tetragonal BaAg2GeS4 (I-42m) by r2SCAN => pressure dependence ∂νi/∂P of the highest-frequency vibration 6.8 cm-1/GPa, −∂ln ν/∂ln V for the topmost phonon mode 0.85, minimum mode Grüneisen parameter γ_min (ω ≥ 50 cm-1) -0.3, K0 49 GPa
monoclinic BeSnAsP (Cc) by r2SCAN => pressure dependence ∂νi/∂P of the highest-frequency vibration 13.9 cm-1/GPa, −∂ln ν/∂ln V for the topmost phonon mode 1.82, minimum mode Grüneisen parameter γ_min (ω ≥ 50 cm-1) -0.6, K0 73 GPa
monoclinic Y5Nb2O12 (C2/m) by r2SCAN => pressure dependence ∂νi/∂P of the highest-frequency vibration 4.6 cm-1/GPa, −∂ln ν/∂ln V for the topmost phonon mode 0.97, minimum mode Grüneisen parameter γ_min (ω ≥ 50 cm-1) -0.1, K0 161 GPa
monoclinic AgGaTeS (Cc) by r2SCAN+rVV10 => pressure dependence ∂νi/∂P of the highest-frequency vibration 8.9 cm-1/GPa, −∂ln ν/∂ln V for the topmost phonon mode 1.55, minimum mode Grüneisen parameter γ_min (ω ≥ 50 cm-1) 0.1, K0 58 GPa
ε-CoSi by r2SCAN => pressure dependence ∂νi/∂P of the highest-frequency vibration 3.0 cm-1/GPa, −∂ln ν/∂ln V for the topmost phonon mode 1.68, minimum mode Grüneisen parameter γ_min (ω ≥ 50 cm-1) 1.23, K0 246 GPa [experimental value: bulk modulus 207 GPa]
C2H6KN4O4P (Fdd2) by r2SCAN+rVV10 => pressure dependence ∂νi/∂P of the highest-frequency vibration 1.2 cm-1/GPa, −∂ln ν/∂ln V for the topmost phonon mode 0.01, minimum mode Grüneisen parameter γ_min (ω ≥ 50 cm-1) -0.28, K0 32 GPa
alpha-TeO2 by r2SCAN => pressure dependence ∂νi/∂P of the highest-frequency vibration -0.8 cm-1/GPa, −∂ln ν/∂ln V for the topmost phonon mode -0.04, minimum mode Grüneisen parameter γ_min (ω ≥ 50 cm-1) -0.13, K0 40 GPa [experimental value: bulk modulus 43.7 GPa (paratellurite, 298 K, adiabatic)]
triclinic Cu2InAlSeS3 (P1) by r2SCAN => pressure dependence ∂νi/∂P of the highest-frequency vibration 7.7 cm-1/GPa, −∂ln ν/∂ln V for the topmost phonon mode 1.40, minimum mode Grüneisen parameter γ_min (ω ≥ 50 cm-1) -0.7, K0 76 GPa
scheelite LuVO4 by r2SCAN => pressure dependence ∂νi/∂P of the highest-frequency vibration 3.3 cm-1/GPa, −∂ln ν/∂ln V for the topmost phonon mode 0.65, minimum mode Grüneisen parameter γ_min (ω ≥ 50 cm-1) -0.43, K0 165 GPa [experimental value: LuVO4 (I41/amd): bulk modulus 147 GPa (powder, high-pressure X-ray diffraction in methanol-ethanol)]
orthorhombic YRh3Si2 (Imma) by r2SCAN => pressure dependence ∂νi/∂P of the highest-frequency vibration 4.0 cm-1/GPa, −∂ln ν/∂ln V for the topmost phonon mode 1.69, minimum mode Grüneisen parameter γ_min (ω ≥ 50 cm-1) 0.3, K0 186 GPa
triclinic CuSnF6 (P-1) by r2SCAN => pressure dependence ∂νi/∂P of the highest-frequency vibration 0.1 cm-1/GPa, −∂ln ν/∂ln V for the topmost phonon mode 0.00, minimum mode Grüneisen parameter γ_min (ω ≥ 50 cm-1) -0.3, K0 23 GPa
Ba2ZrTiO6 (Fm-3m) by r2SCAN => pressure dependence ∂νi/∂P of the highest-frequency vibration 7.0 cm-1/GPa, −∂ln ν/∂ln V for the topmost phonon mode 1.55, minimum mode Grüneisen parameter γ_min (ω ≥ 50 cm-1) -0.6, K0 172 GPa
monoclinic SiP2O7 by r2SCAN => pressure dependence ∂νi/∂P of the highest-frequency vibration 1.8 cm-1/GPa, −∂ln ν/∂ln V for the topmost phonon mode 0.10, minimum mode Grüneisen parameter γ_min (ω ≥ 50 cm-1) 0.04, K0 69 GPa
tetragonal TmCoIn5 (P4/mmm) by r2SCAN => pressure dependence ∂νi/∂P of the highest-frequency vibration 5.5 cm-1/GPa, −∂ln ν/∂ln V for the topmost phonon mode 2.18, minimum mode Grüneisen parameter γ_min (ω ≥ 50 cm-1) 1.3, K0 79 GPa